DFT results

Q: What does LDA give for Al2Si4Se11 (space group P-1)?
A: The theoretical lowest direct bandgap is 1.546 eV.

Q: What does HSE06 give for the zinc mercury titanium oxide ZnHgTi2O6 (space group R3, no. 146) (uniaxially strained by +1.2% along [0001])?
A: The theoretical lowest direct bandgap is 4.022 eV.

Task: estimate the WC result for the gallium oxide GaO (space group P41212, no. 92).
Answer: theoretical lowest direct bandgap 3.692 eV

Task: estimate the HSE06 result for ordered AlP0.8Sb0.2 (space group I-4, no. 82).
Answer: theoretical lowest direct bandgap 2.345 eV

Q: What does r2SCAN give for the barium strontium titanium oxide Ba5SrTi4O14 (space group Amm2, no. 38) (uniaxially strained by +1% along [001])?
A: The theoretical lowest direct bandgap is 2.314 eV.

Task: estimate the HSE06 result for CuAg2SbS4 (space group I-4, no. 82) (constrained to the Ag2CuAsS4 lattice).
Answer: theoretical lowest direct bandgap 1.113 eV

Task: estimate the CAM-B3LYP result for SrO (space group P63mc).
Answer: theoretical lowest direct bandgap 7.480 eV
Experimentally, SrO (Fm-3m) has a smallest direct gap of 5.79 eV (at X, at an unstated temperature, by optical measurements, on a single crystal).

Q: What does HSE06 give for CdZn4Se5 (space group R3m) (-2.25% biaxial strain in the (0001) plane)?
A: The theoretical lowest direct bandgap is 1.839 eV, the strain energy per atom is 9.135 meV atom⁻¹ and the mean biaxial stress (tension positive) is -2.754 GPa.
Experimentally, Cd0.2Zn0.8Se (alloy, zincblende, F-43m) has a band gap of 2.37 eV (film, 300 K, spectroscopic ellipsometry).

Task: estimate the r²SCAN+rVV10 result for C6H10S2 (space group P21/c) (+0.75% biaxial strain in the (001) plane).
Answer: theoretical lowest direct bandgap 3.665 eV

Q: What does sX-LDA give for the cesium thallium selenide CsTlSe (space group P4/nmm, no. 129)?
A: The theoretical lowest direct bandgap is 1.147 eV and the harmonic average of the effective mass of holes over crystal directions is 1.158 m_0.

Q: What does r2SCAN give for the strontium yttrium silver selenide SrYAgSe3 (space group Cmcm, no. 63)?
A: The theoretical lowest direct bandgap is 1.985 eV.

Q: What does HSE06 give for the copper bismuth zirconium sulfide CuBiZrS4 (space group Imma, no. 74) (under 1 GPa)?
A: The theoretical lowest direct bandgap is 1.108 eV.

Task: estimate the MN12-SX result for the calcium magnesium selenide Ca2MgSe3 (space group P-3m1, no. 164) (constrained to the Ca2MgS3 lattice).
Answer: theoretical lowest direct bandgap 4.056 eV

Task: estimate the r2SCAN result for InScSb2S6 (space group R3m, no. 160) (+1.5% (0001) biaxial strain).
Answer: theoretical lowest direct bandgap 0.945 eV

Q: What does LDA give for Ge2H4O2SSe (space group Pc)?
A: The theoretical lowest direct bandgap is 2.373 eV.

Q: What does HSE06 give for SnCdCu2SeTe3 (space group Cm, no. 8) (uniaxially strained by -1.5% along [010])?
A: The theoretical lowest direct bandgap is 0.696 eV, the strain energy per atom is 1.225 meV atom⁻¹ and the uniaxial stress (tension positive) is -0.901 GPa.